* AgCrSe₂ (#164): DFT (r2SCAN) Curie temperature T_C 167 K, MFA critical temperature T_c 282 K, Weiss constant θ 282 K, bandwidth of spin-wave excitations 74 meV, spin-wave stiffness 82 meV Å², micromagnetic exchange stiffness 1.2 pJ/m [experiment: AgCrSe2 (R3m): Curie-Weiss temperature = 75 K (from the magnetic susceptibility, on a single crystal)]
* C₁₀H₂₆Co₃N₄O₂₀P₄ (#2): r²SCAN+U+rVV10 Curie temperature T_C 1.4 K, MFA critical temperature T_c 6.7 K, Weiss constant θ -3.2 K, bandwidth of spin-wave excitations 1.5 meV
* CeCrZrO6 (P42nm): r²SCAN+U Curie temperature T_C 21 K, MFA critical temperature T_c 27 K, Weiss constant θ 27 K, bandwidth of spin-wave excitations 10 meV, spin-wave stiffness 34 meV Å², micromagnetic exchange stiffness 0.24 pJ/m
* Nb₃O₂₄P₆V (#1): r²SCAN+U Curie temperature T_C 0.17 K, MFA critical temperature T_c 0.23 K, Weiss constant θ 0.23 K, bandwidth of spin-wave excitations 0.092 meV